Measured properties

In the laboratory, SiO2 (P41212, relative to liquid water, by ¹⁷O NMR, for O) shows an NMR chemical shift of 40 ppm.